At the DFT-r2SCAN level, AcAl11SiO17N2 (P63mc) shows a magnetic moment of 0.0 μB/atom.
According to DFT-r2SCAN, orthorhombic TeBr2F2 (Fmm2) has a density of 3.80 g/cm³, an energy above competing phases of 105 meV/atom and a cohesive energy of 2.56 eV/atom.
According to DFT-HSE06, orthorhombic Cd(OH)2·H2O (Pmn2_1) has a theoretical band gap of 4.2 eV.
According to Stillinger-Weber (force field), zinc-blende CdSe (F-43m) (+1.6% biaxial strain in the (001) plane) has a volume of 28 Å³/atom. In the lab, unstrained CdSe (P63mc) shows a volume of 28.05 Å³/atom (diffraction).
According to DFT-r2SCAN, tetragonal Tl4OBr2 (I4/mmm) has a formation energy of -0.7 eV/atom.
At the HSEsol level, tetragonal KAlTe2 (I4/mcm) shows a theoretical least direct gap of 2.55 eV, a theoretical band gap with spin-orbit coupling of 2.25 eV, a density of 4.26 g/cm³ and an energy above competing phases of -74 meV/atom.
At the DFT-PBE level, rock-salt NaF shows a shear modulus (Hill average) of 30.16 GPa, a Young's modulus (Hill average) of 74.25 GPa, an elastic constant C11 of 93.93 GPa, an elastic constant C12 of 22.09 GPa, an elastic constant C44 of 26.83 GPa and a highest zone-centre vibration of the computed cell of 277.0 cm⁻¹. When it is measured, the shear modulus is 30.7 GPa, the Young's modulus is 77 GPa (polycrystal, 298 K), the C11 is 108.5 GPa (4.2 K), the C12 is 23.8 GPa (cubic, single crystal) and the C44 is 28 GPa (single crystal).
At the r2SCAN, for the best-conducting or the mean polarisation level, cubic BaMgTa2O6 (Fm-3m) shows an energy of the lowest plasmon for the best-conducting or the mean polarisation of 2.49 eV.
At the DFT-r2SCAN level, trigonal Nb2In7C (P-3m1) shows a share of sunlight that a flat surface absorbs of 20 %, a plasmonic quality −ε1/ε2 at 633 nm of 1.18, a reflectance at 633 nm of 81 %, a transmittance of daylight through a film 10 nm thick of 13 %, a contrast of the reflectance between polarisations at 633 nm of 15 points and a mean ε2 of the transitions between bands from 800 to 2500 nm of 98.6.
According to DFT-r2SCAN, hcp Hf (P63/mmc) has a resistivity times mean free path, ρλ (along c) of 12.44 10⁻¹⁶ Ω m².
According to PET-OMAD-S (machine-learned potential), α-Ta2C (under 3 GPa) has a shear modulus (Hill average) of 114.0 GPa, a Young's modulus (Hill average) of 296.1 GPa, an elastic constant C11 of 442.4 GPa, an elastic constant C12 of 125.5 GPa, an elastic constant C13 of 158.8 GPa and an elastic constant C33 of 439.8 GPa.
At the DFT-r2SCAN level, tetragonal W5B4 (P-4m2) shows a density of 16.19 g/cm³, an energy above competing phases of 16 meV/atom, a cohesive energy of 7.50 eV/atom and a states at Fermi level of 0.33 per eV per atom.
According to HSEsol, Cs3Sb7 (R3m) has a theoretical least direct gap of 1.27 eV, a density of 4.17 g/cm³ and an energy above competing phases of 87 meV/atom.
According to PET-OMAD-S (machine-learned potential), rock-salt YAs (Fm-3m) has a volume of 24 Å³/atom. In experiments on it, the volume is 24.21 Å³/atom (diffraction).
According to PET-OMAD-S (machine-learned potential), orthorhombic In3GaPSb3 (Pmm2) has a shear modulus (Hill average) of 22.34 GPa, a Young's modulus (Hill average) of 57.96 GPa, a highest zone-centre vibration of the computed cell of 301.2 cm⁻¹, a Poisson's ratio (Hill average) of 0.297, a Vickers hardness (empirical estimate) of 3.373 GPa and a longitudinal speed of sound in a polycrystal of 3.749 km/s.
According to at 0 K, r2SCAN, rhombohedral CdAlSbTe (R3m) has a largest clamped Pockels coefficient r of 4.02 pm/V, a largest clamped n³r of 110.8 pm/V and a clamped n³r over the permittivity along the field in the best direction of 9.63 pm/V.
According to DFT-r2SCAN, orthorhombic TaBeB (Pnma) has a magnetic moment of 0.0 μB/atom.
At the DFT-r2SCAN level, monoclinic MgFe3V2O8 (C2/m) shows a density of 4.80 g/cm³, an energy above competing phases of -6 meV/atom, a cohesive energy of 5.62 eV/atom and a states at Fermi level of 0.54 per eV per atom.
According to GW (G₀W₀@PBE), rhombohedral AlBAs2 (R3m) has a theoretical smallest direct gap of 1.321 eV.
At the PBE+D3(BJ) level, a sheet of SnS2 (two layers, turned 180°, S over a deeper S) shows a binding energy of the two layers of 0.302 J/m².
According to DFT-PBE, tetragonal HfSiC2 (P-4m2) has a volume of 13 Å³/atom.
At the r2SCAN+U linear response level, rhombohedral Ac4NiMn3O12 (R-3) (transition: Curie) shows a mean-field Curie temperature by linear response of 699 K, a Curie-Weiss temperature by linear response of 696 K, a magnon bandwidth by linear response of 230 meV and a spin-wave stiffness by linear response of 239 meV Å².
At the DFT-r2SCAN level, VCrH4 (I41/amd) shows a density of 4.61 g/cm³, an energy above competing phases of -23 meV/atom, a cohesive energy of 3.08 eV/atom and a states at Fermi level of 0.23 per eV per atom.
At the DFT-PBEsol level, CuAu-ordered GaAlAs2 (P-4m2) shows a shear modulus (Hill average) of 41.21 GPa, a Young's modulus (Hill average) of 103.5 GPa, a Poisson's ratio (Hill average) of 0.256, a Vickers hardness (empirical estimate) of 6.222 GPa and a longitudinal speed of sound in a polycrystal of 5.285 km/s.